{"compound": "ordered Zr0.5Ti0.5CrGe", "space_group": "P-62m", "method": "r2SCAN", "maximum local magnetic moment [Bohr magnetons]": 2.49, "saturation magnetisation μ_0M_s [T]": 0.46, "abs((N_↑ − N_↓)/(N_↑ + N_↓)) at E_F [%]": 16, "energy of the lowest non-ferromagnetic order relative to the ferromagnetic state [meV per magnetic atom]": 113}
{"compound": "B2NAs", "space_group": "P-4m2", "method": "r2SCAN+rVV10", "V/N [Å³/atom]": 9.5}
{"compound": "boron-doped diamond (C) with [B] = 10^19 cm⁻³ grown at 975 °C", "method": "r2SCAN", "common logarithm of the number of holes per cubic centimeter": 17.80, "log10 of the solid solubility limit in atoms/cm³": 18.96, "chemical potential excess over saturation [eV]": 0.0157}
{"compound": "ZrTaS2Se2", "space_group": "Pm", "system": "2D sheet, 2 monolayers", "method": "r2SCAN+D3(BJ)", "energy of cleavage [J/m^2]": 0.43}
{"compound": "K2ZnTiSe4", "space_group": "I-4", "method": "r2SCAN+rVV10", "V/N [Å³/atom]": 29.1}
{"compound": "ScTi2AlC", "space_group": "P4/mbm", "method": "isotropic Eliashberg theory in r2SCAN", "T_c obtained from the isotropic Eliashberg equations with the r²SCAN functional [K]": 0.1}
{"compound": "RbWF7", "space_group": "R3m", "method": "PBE", "theoretical density [g/cm^3]": 2.41, "formation energy ΔE_cp relative to the most competing phases [meV atom⁻¹]": 34, "cohesive energy per atom [eV atom⁻¹]": 4.68}
{"compound": "barite-type EuSO4", "method": "r2SCAN+U, with Eu²⁺ and U = 5 eV", "energy position of the first unoccupied 4f state from r²SCAN+U [eV]": 13.4, "r2SCAN+U energy of the highest occupied 4f state [eV]": 2.4}
{"compound": "LiTi2Al5", "space_group": "P4/mmm", "method": "r2SCAN", "total magnetic moment per atom [μ_B/atom]": 0.00}
{"compound": "LiV2O4", "space_group": "Imma", "expt.": "LiV2O4 (Fd-3m): volume 10.00 Å³/atom (295 K, diffraction)", "method": "r2SCAN+U", "V/N [Å³/atom]": 10.1}
{"compound": "NiMnVO5", "space_group": "C2/c", "method": "r2SCAN", "theoretical density [g/cm^3]": 4.35, "formation energy ΔE_cp relative to the most competing phases [meV atom⁻¹]": 39, "cohesive energy per atom [eV atom⁻¹]": 5.40}
{"compound": "ThTiO4", "space_group": "I41/a", "method": "HSE06", "calculated smallest direct band-gap energy E_g,dir [eV]": 5.56}
{"compound": "ordered Sr0.5Ca0.5Hg", "space_group": "P4/mmm", "system": "treated as non-magnetic", "method": "r2SCAN", "theoretical density [g/cm^3]": 7.63, "cohesive energy per atom [eV atom⁻¹]": 1.79, "density of states at the Fermi level [per eV per atom]": 0.592}
{"compound": "KMgAs", "space_group": "P4/nmm", "method": "PBEsol", "min. optical phonon freq. at Γ (imag. as negative) [cm⁻¹]": 99.39, "lattice thermal conductivity (κ_xx + κ_yy + κ_zz)/3 at 300 K [W/(m K)]": 3.816, "lattice thermal conductivity perpendicular to the c axis at 300 K [W/(m K)]": 4.933, "c-axis lattice thermal conductivity at 300 K [W/(m K)]": 1.583, "isotopically pure lattice thermal conductivity κ_pure at 300 K, averaged over x, y and z [W/(m K)]": 3.887}
{"compound": "Ra2ScNbO6", "space_group": "R-3m", "method": "r2SCAN", "formation energy from the elements [eV atom⁻¹]": -3.31}
{"compound": "LiBa2NpO6", "space_group": "Fm-3m", "system": "element: Np", "method": "harmonic phonons in HSE06 (as a correction to r2SCAN's)", "HSE06 frequency of the softest zone-centre optic mode (negative when imaginary) [cm⁻¹]": -61, "highest zone-centre mode wavenumber from HSE06 neglecting LO/TO splitting [cm⁻¹]": 767, "lowest phonon frequency at cell-doubling wavevectors (HSE06, negative if imaginary) [cm⁻¹]": 34, "HSE06 imaginary soft-mode frequency (most negative value, 0 if none) [cm⁻¹]": -61, "upper limit of the phonon spectrum calculated with HSE06 [cm⁻¹]": 767}
{"compound": "Rb4GeO4", "space_group": "C2/c", "system": "point defect H_i", "method": "the study of a defect (r2SCAN, against HSE06's band edges)", "energy of formation of the defect with the Fermi energy at the gap centre, in the growth limit that favours it [eV]": 0.76}
{"compound": "BN", "space_group": "F-43m", "expt.": "BN (hexagonal layered, P63/mmc): smallest direct gap 6.36 eV (film, 300 K, photocurrent excitation spectroscopy)", "method": "HSE03", "calculated smallest valence-to-conduction band gap at the same k-point [eV]": 10.34}
{"compound": "SrSb", "space_group": "P6_3/mmc", "method": "r2SCAN, from the optical spectrum", "Drude plasma energy ħω_p [eV]": 4.28}
{"compound": "SrCd4", "space_group": "I4/mmm", "method": "r2SCAN", "formation energy from the elements [eV atom⁻¹]": -0.27}
{"compound": "ScCu2GaO4", "space_group": "P-3m1", "system": "(11-20) facet, film thickness 6.2 Å", "method": "r2SCAN+D3(BJ)", "calculated band gap E_g [eV]": 1.36}
{"compound": "2H-WSSe", "space_group": "P63mc", "system": "sheet, 2 layers", "method": "PBE+D3(BJ)", "energy of cleavage [J/m^2]": 0.64}
{"compound": "ThPtGa", "space_group": "P-62m", "method": "r2SCAN", "electrical resistivity at 300 K [micro-ohm cm]": 43.7}
{"compound": "Hf2Mo2ReCu", "space_group": "C2/m", "method": "a learned potential, on a structure that the potential relaxed and DFT didn't", "volume after relaxation with a machine-learning interatomic potential instead of DFT [Å³/atom]": 16.80, "E_f (MLIP energy and geometry, not DFT-relaxed) [eV atom⁻¹]": -0.142, "ΔE_MLIP vs. competing phases (MLIP-relaxed, not DFT-relaxed) [meV atom⁻¹]": 76}